Calculated properties

- Al3Sc2Y3 in Immm: r²SCAN 11 component of the elastic stiffness tensor in Voigt notation 91.6 GPa, 12 component of the elastic stiffness tensor in Voigt notation 51.1 GPa, 13 component of the elastic stiffness tensor in Voigt notation 47.5 GPa, 22 component of the elastic stiffness tensor in Voigt notation 140 GPa, 23 component of the elastic stiffness tensor in Voigt notation 3.1 GPa, 33 component of the elastic stiffness tensor in Voigt notation 139 GPa
- C15H16N2O4 in P-1: r2SCAN+rVV10 VB1–VB2 splitting 0.06 eV
- ZnRb2Br4 in I4/mmm: GGA-PBEsol lowest q = 0 optical phonon frequency ν_opt (minus sign if imaginary) 40.15 cm-1
- Cs2SiAs2 in Ibam: r2SCAN+rVV10 average volume per atom 35.0 Å3/atom; vs measured: volume 35.06 Å³/atom (diffraction)
- C7H6N4O in P-1: HSE06+D3 density 1.414 g cm⁻³, avg. NN distance r_NN 1.206 angstrom, a 4.200 angstrom, b-axis lattice constant 8.064 angstrom, c lattice constant 11.75 angstrom, avg. NN distance at the O site (2 neighbors) 1.367 angstrom
- TiZr3N(0 1 0) surface in C2/m, outermost layer Zr, subsurface Zr and, on the other side, outermost layer ZrTiN, subsurface Zr: r²SCAN averaged surface energy E_surf 1.70 J m⁻², average tensile surface stress (τ_11 + τ_22)/2 1.5 N/m
- Pr2Te4O11 in C2/c: r²SCAN √⟨u_a²⟩ of Pr at 298 K 0.071 angstrom, rms vibrational amplitude of Pr in the b direction at 298 K 0.083 angstrom, Pr c-axis RMS displacement at 298 K 0.087 angstrom, √⟨u_a²⟩ of Te at 298 K 0.089 angstrom, rms vibrational amplitude of Te in the b direction at 298 K 0.088 angstrom, Te c-axis RMS displacement at 298 K 0.086 angstrom
- ordered Cs0.5K0.5BeCl3 in C2/c: r2SCAN+rVV10 d_NN(Be–Cl) 1.91 angstrom, d_NN(K–Cl) 3.13 angstrom, d_NN(Cs–Cl) 3.57 angstrom